Laboratory data

According to lab measurements, YB2 (P6/mmm, 3 atoms per cell, diffraction) has a cell volume of 36.37 Å³.
According to lab measurements, CsHoZnSe3 (Cmcm, Z = 4, 153 K, diffraction) has a cell volume of 711.3 Å³.
According to lab measurements, Yb3Fe5O12 (Ia-3d, 160 atoms per cell, X-ray diffraction) has a cell volume of 1861 Å³.
According to lab measurements, CsTb2Ag3Se5 (Cmcm, Z = 4, diffraction) has a cell volume of 1150 Å³.
In the laboratory, C12H25NO5 (P1, 43 atoms per cell, 120 K, diffraction) shows a cell volume of 355 Å³.
In the laboratory, SiC (R3m, hexagonal axes, Z = 51, diffraction) shows a cell volume of 1054 Å³.
According to lab measurements, LiMn2O4 (spinel, Fd-3m, 56 atoms per cell) has a cell volume of 557.6 Å³.
According to lab measurements, TlCuPSe3 (P21/c, 24 atoms per cell, 175 K, diffraction) has a cell volume of 592.8 Å³.
According to lab measurements, Ni (fcc, Fm-3m, 4 atoms per cell) has a cell volume of 43.35 Å³.
In the laboratory, HgP14Pb (Pnma, 64 atoms per cell, diffraction) shows a cell volume of 1361 Å³.
In the laboratory, TiPbO3 (P4mm, Z = 1, diffraction) shows a cell volume of 63.15 Å³.
According to lab measurements, SrNi2P4 (Fddd, 56 atoms per cell, 90 K) has a cell volume of 941.2 Å³.
According to lab measurements, CeZn (CsCl type, Pm-3m, 2 atoms per cell, 298 K) has a cell volume of 50.49 Å³.
According to lab measurements, WSe2 (hexagonal, P63/mmc, Z = 2) has a cell volume of 121.4 Å³.
According to lab measurements, Ir2La (C15 Cu2Mg type, Fd-3m, 24 atoms per cell) has a cell volume of 454.4 Å³.
According to lab measurements, YH2 (CaF2 type, Fm-3m, Z = 4) has a cell volume of 141 Å³.
According to lab measurements, TmH9C5N2O8 (C2221, Z = 4, 296 K, diffraction) has a cell volume of 1021 Å³.
In the laboratory, Gd3RuO7 (Cmcm, Z = 4, diffraction) shows a cell volume of 576.9 Å³.
In the laboratory, PbPd3 (L1_2 (AuCu3 type), Pm-3m, Z = 1) shows a cell volume of 64.48 Å³.
In the laboratory, TaC0.50 (alloy, α-Ta2C, C6, P-3m1, Z = 2, C-rich phase boundary) shows a cell volume of 41.31 Å³.
In the laboratory, SrLi2Nb2O7 (Cmcm, Z = 4, diffraction) shows a cell volume of 563.7 Å³.
According to lab measurements, CsMgCl3 (P63/mmc, 10 atoms per cell, single crystal, single-crystal X-ray diffraction) has a cell volume of 282.1 Å³.
According to lab measurements, TbNb6Sn6 (P6/mmm, Z = 1, 293 K, diffraction) has a cell volume of 274.5 Å³.
In the laboratory, Fe5Si3 (D8_8 type, P63/mcm, 16 atoms per cell) shows a cell volume of 186.2 Å³.